How well do first-principles methods describe L12 ScAl3 (Pm-3m)?

### Poisson's ratio
| source | value | notes |
|---|---|---|
| LAK | 0.173 | calculated |
| B3LYP | 0.184 | calculated |
| DFT-HSE06 | 0.172 | calculated |
| SCAN | 0.184 | calculated |
| vdW-DF-cx | 0.18 | calculated |
| DFT-PBEsol | 0.183 | calculated |
| revTPSS | 0.176 | calculated |
| PBE0 | 0.168 | calculated |
| DFT-PBE | 0.185 | calculated |
| DFT-r2SCAN | 0.17 | calculated |
| PBE+D3 | 0.171 | calculated |
| DFT (LDA) | 0.174 | calculated |
| AM05 | 0.176 | calculated |
| vdW-DF2 | 0.188 | calculated |
| experiment | 0.201 | - |
| experiment | 0.22 | L1_2, 298 K |

### Bulk modulus
| source | value | notes |
|---|---|---|
| r2SCAN+D3 | 97.7 GPa | calculated |
| revTPSS | 93.2 GPa | calculated |
| DFT (LDA) | 96.7 GPa | calculated |
| r2SCAN+D4 | 96.5 GPa | calculated |
| HSEsol | 96 GPa | calculated |
| PBE0 | 94.5 GPa | calculated |
| DFT-PBE | 86.8 GPa | calculated |
| DFT-HSE06 | 92.2 GPa | calculated |
| SevenNet-l3i5 (machine-learned potential) | 83.69 GPa | calculated |
| optB88-vdW | 84.5 GPa | calculated |
| DFT-r2SCAN | 94 GPa | calculated |
| HSE06+D3 | 103 GPa | calculated |
| PET-OMat, Reuss's bound at 300 K, on a structure that the potential relaxed and DFT didn't | 81.7 GPa | calculated |
| DFT-PBEsol | 91.92 GPa | calculated |
| experiment | 91.5 GPa | L12 ordered cubic, 298 K |